Task: estimate the HSE06 result for trigonal Sc2CF2 (space group #164).
Answer: calculated band gap 1.85 eV

Task: estimate the r2SCAN result for MoMn (space group R-3m).
Answer: volume 14.0 Å³ per atom

Task: estimate the r2SCAN+rVV10 result for the 155Gd Mössbauer spectrum of GdCl4 (space group C2/m).
Answer: isomer shift against a source in SmPd3 (Gd) 0.54 mm/s, quadrupole coupling (Gd) -2.65 mm/s, field gradient Vzz (Gd) -6.03 ×10²¹ V/m² and field gradient's asymmetry (Gd) 0.84

Task: estimate the r2SCAN result for monoclinic Al(SeO4)F (space group #15) (at T = 300 K).
Answer: lattice thermal conductivity (a) 5.9 W/(m K), lattice thermal conductivity (b) 6.3 W/(m K) and lattice thermal conductivity (c) 6.6 W/(m K)

Task: estimate the r2SCAN with HSE06's shift result for amorphous germanium-selenium (27 at.% Ge and 73 at.% Se) (remark: a learned potential made the glass).
Answer: refractive index at 1550 nm 2.395

Q: What does Meep, on r2SCAN give for Y3Zn2Al2Ge4As (space group P2/m)?
A: The wire-grid extinction ratio at 365 nm is 40.3 dB and the wire-grid transmittance at 365 nm is 63 %.

Q: What does r2SCAN+rVV10 give for monoclinic AlSiNSeF2 (space group #14)?
A: The energy of formation is -2.13 eV per atom.

Q: What does PBEsol on HSE06 bands give for n-type carriers in rhombohedral scandium rhodium fluoride (ScRhF6) (space group #148) (remark: The power factor isn't converged with the carriers' mesh of wavevectors; At their thermal speed the carriers would travel less than 0.5 nm between collisions, so transport in bands, which the calculation assumes, doesn't hold)?
A: The drift mobility at 300 K (a) is 5.1 cm²/(V s) and the drift mobility at 300 K (c) is 5.9 cm²/(V s).

Task: estimate the GW (G₀W₀@HSE06) result for rhombohedral SrMgS2O8 (space group #148) (keeping the BaMgS2O8 lattice).
Answer: calculated smallest direct gap 9.262 eV

Task: estimate the PBEsol result for rhombohedral vanadium cobalt gallium telluride (V3CoGaTe8) (space group #160) (remark: doubtful: the cell's symmetry or starting geometry may have kept it from a lower structure).
Answer: lattice constant a 7.629 Å, lattice constant c 18.64 Å, density 6.907 g/cm³ and mean distance to the nearest neighbour 2.589 Å

Task: estimate the r2SCAN with HSE06 band edges result for the B_{Si} defect in monoclinic K2Si2O5 (space group #9) (4a site, fractional coordinates 0.34, 0.48, 0.64, growth limit where the defect forms most readily).
Answer: formation energy with Fermi level at valence band top (charge +1) 1.35 eV, formation energy with Fermi level at valence band top (charge 0) 1.69 eV and formation energy with Fermi level at valence band top (charge -1) 3.88 eV

Q: What does r2SCAN give for tetragonal Y-Mg-Ru compound Y2Mg17Ru4 (space group #121)?
A: The states at the Fermi level per eV per atom of its element (Y 4d) is 0.67 and the states at the Fermi level per eV per atom of its element (Ru 4d) is 0.80.

Task: estimate the r2SCAN+rVV10 result for Cs8O3I2 (space group C2/m).
Answer: volume 43.1 Å³ per atom

Task: estimate the r2SCAN result for hexagonal manganese iron silicide (MnFeSi) (space group #189).
Answer: interband ε2 (0.5 eV) 31, interband ε2 (0.75 eV) 25, interband ε2 (1 eV) 20, interband ε2 (1.25 eV) 24, interband ε2 (1.5 eV) 31 and interband ε2 (2 eV) 26

Q: What does r2SCAN give for hexagonal Zr-V-Ir compound Zr2V3Ir (space group #194) (remark: metallic, and in good metals electrons carry most of the heat)?
A: The bulk over shear modulus is 2.87, the longitudinal sound speed is 5.54 km/s, the transverse sound speed is 2.70 km/s, the mean sound speed is 3.04 km/s, the Debye temperature is 355 K and the minimum lattice thermal conductivity is 0.94 W/(m K).

Task: estimate the PBE result for trigonal strontium manganese arsenide (SrMn2As2) (space group #164).
Answer: spin moment of Mn 3.55 μB
As measured, it has an ordered moment of 3.6 μB (trigonal CaAl2Si2-type, for Mn, neutron diffraction).

Q: What does r2SCAN+rVV10 give for C12H12EuNaO12 (space group C2221)?
A: The mean Bader basin volume (Na) is 8.7 Å³, the mean Bader basin volume (Eu) is 14.5 Å³, the mean Bader basin volume (H) is 4.0 Å³, the mean Bader basin volume (C) is 8.4 Å³ and the mean Bader basin volume (O) is 16.7 Å³.

Task: estimate the r2SCAN result for Gd3NbO7 (space group Cmcm).
Answer: field gradient Vzz (Nb) 12.4 ×10²¹ V/m², field gradient's asymmetry (Nb) 0.43, quadrupole coupling size (Nb) 96.3 MHz and highest NQR line (Nb) 15.8 MHz

Task: estimate the r2SCAN+rVV10 result for rhombohedral PaOSI (space group #160).
Answer: electron density of states mass 22 m_e, effective density of conduction states at 300 K 2.7e+21 per cm³, distance to the next conduction band 0.05 eV, hole mass 0.75 m_e, hole density of states mass 1.7 m_e and effective density of valence states at 300 K 5.5e+19 per cm³

Task: estimate the r2SCAN+rVV10 result for tetragonal sodium mercury iodide (Na4HgI4) (space group #87).
Answer: mean Bader basin volume (Na) 10.2 Å³, mean Bader basin volume (Hg) 50.8 Å³ and mean Bader basin volume (I) 57.1 Å³

Q: What does HSE06+SOC give for electrons in TlInS2 (space group R-3m)?
A: The Seebeck coefficient at 300 K (doping 1e+18 per cm³) is -500 μV/K, the Seebeck coefficient at 300 K (doping 1e+19 per cm³) is -304 μV/K, the Seebeck coefficient at 300 K (doping 1e+20 per cm³) is -129 μV/K and the Seebeck coefficient at 300 K (doping 1e+21 per cm³) is -31 μV/K.

Q: What does r2SCANh give for cubic ZrOS?
A: The volume is 15.5 Å³ per atom.
Measurements on it find a volume of 15.40 Å³/atom (diffraction).

Q: What does r2SCAN give for a (121)-oriented surface of orthorhombic hafnium copper silicide (Hf3Cu4Si4) (space group #71) (Cu-terminated, with Si beneath)?
A: The tensile surface stress averaged over directions is 2.3 N/m.

Task: estimate the r2SCAN result for monoclinic strontium vanadium nitride (Sr2VN3) (space group #15).
Answer: rms displacement at 298 K (N, a) 0.108 Å, rms displacement at 298 K (N, b) 0.104 Å and rms displacement at 298 K (N, c) 0.084 Å